Computed values

PBE gives tetragonal K2Ca8Pb3Bi2 (space group I4/mmm) a volume of 39.0 Å³/atom.
r²SCAN+rVV10 predicts that monoclinic (H3O)Cl·H2O (space group Pm) has a volume of 10.3 Å³/atom. When H5ClO2 (P21/c) is measured, the volume is 9.90 Å³/atom (diffraction).
r²SCAN+rVV10 predicts that monoclinic RbSO2F (space group P21/m) has a volume of 18.4 Å³/atom. Experiment gives it a volume of 19.46 Å³/atom (diffraction).
MACE-MPA-0 (machine-learned potential) gives trigonal NiSn2 (space group P-3m1) a volume of 21.1 Å³/atom.
r2SCAN gives tetragonal Ni3GaAl2 (space group P4/mmm) a volume of 11.8 Å³/atom.
r2SCAN predicts that tetragonal CsRh2As2 (space group I4/mmm) has a volume of 24.0 Å³/atom.
r2SCAN predicts that cubic Cu (space group Fm-3m) (-1.6% (001) biaxial strain) has a volume of 11.3 Å³/atom. Experiment gives unstrained Cu (Fm-3m) a volume of 11.81 Å³/atom (diffraction).
PBEsol predicts that AgAlSi (space group P4/nmm) has a volume of 16.8 Å³/atom.